DFT results

- hexagonal CeIr3 (space group P63/mmc, #194): PBE energy of formation -0.45 eV per atom
- pyrochlore lead pyrotantalate (space group Fd-3m, #227): PBEsol energy of formation -2.31 eV per atom
- zircon-type yttrium orthoarsenate: PBEsol mean electron mass 0.47 electron masses
- cubic RhCuAl2 (space group Fm-3m, #225): PBEsol (remark: doubtful) electron-phonon coupling constant λ 0.538
- YbCu4In (space group F-43m): r2SCAN phonon-limited resistivity at 77 K by Ziman's formula in r2SCAN 2.18 μΩ cm, rise of the phonon-limited resistivity with temperature at 300 K in r2SCAN 0.352 % per K, ratio of the highest to the lowest resistivity by direction in r2SCAN 1, phonon-limited resistivity at 300 K along the best direction in r2SCAN 12.08 μΩ cm
- PbP2O7 (space group P212121), compare: mixture: PBEsol volume in PBEsol 14.19 Å³ per atom, formation energy in PBEsol -1.791 eV per atom
- monoclinic Na3MoRh2As3 (space group P21/m, #11): PET-OMAD rise of pressure for each kelvin at fixed volume and 300 K by a learned potential 2.33 MPa/K
- Rb (space group Im-3m), at 6 GPa: AM05 volume 46.3 Å³ per atom [experiment: Rb (Im-3m) at ambient pressure: volume = 88.14 Å³/atom (77 K, diffraction)]
- monoclinic NbS2Br2 (space group C2/m, #12): r2SCAN+rVV10 density 4.33 g/cm³, energy above competing phases -52 meV/atom, cohesive energy 4.19 eV/atom
- rhombohedral GeSb2Se2Te2 (space group R3m, #160), ultrathin sheet, 2-layer slab: LDA cleavage energy 0.45 J/m²
- 2H-stannic sulfide (space group P-3m1, #164), (0001) plane strained biaxially by +0.75%: PBE+D3(BJ) calculated band gap 1.11 eV [experiment: SnS2 (P-3m1): band gap = 2.1 eV (n-type)]
- tetragonal Ru2TiSb (space group I4/mmm, #139): PBE volume 15.7 Å³ per atom
- tetragonal LaCo4B4 (space group P42/n, #86): r2SCAN, quasi-harmonic to first order mean linear thermal expansion at 300 K by r2SCAN 7.3 10⁻⁶/K, mean linear thermal expansion from 300 to 1000 K by r2SCAN 8.8 10⁻⁶/K, mean Grüneisen parameter at 300 K by r2SCAN 1.49, thermal pressure coefficient at 300 K by r2SCAN 4.56 MPa/K
- monoclinic Cs3Na2SiAs3 (space group C2/m, #12): PBE density 3.84 g/cm³, energy above competing phases -2 meV/atom, cohesive energy 2.42 eV/atom
- Hg3Sb2 (space group P-3m1): PBE+D3(BJ) density of states within about 0.2 eV of the Fermi level 0.435 states/eV per atom
- monoclinic WMoSe2Te2 (space group Pm, #6), ultrathin sheet, 1 layer thick: PBE+D3(BJ) cleavage energy 0.54 J/m²
- trigonal Cd3HgSe2Te2 (space group P3m1, #156): PET-MAD-S 1.6 (machine-learned potential) bulk modulus 42 GPa
- Tl2HgCl4 (space group P4/mmm): r2SCAN+rVV10 energy of formation -0.99 eV per atom
- Co3O4 (space group Fd-3m): r2SCAN+U largest atomic moment 2.45 μB, magnetisation 0.00 T, lead of parallel spins over the best other order -17 meV per magnetic atom [experiment: ordered moment = 3.02 μB (normal spinel, for Co)]
- hexagonal UPt2B (space group P6222, #180): PBE net moment 0.66 μB per atom
- tetragonal ReIr2B2 (space group I4/mmm, #139): LDA energy of formation -0.10 eV per atom
- tetragonal K2MoCl6 (potassium hexachloromolybdate(IV)) (space group I4/mmm, #139): HSE06 calculated band gap 1.45 eV
- B2 HfRu: LDA calculated band gap 0.00 eV
- orthorhombic Ba2SrTi3O9 (space group Amm2, #38): MACE-MPA-0 (machine-learned potential) (remark: without LO-TO splitting) top optical phonon 782 cm⁻¹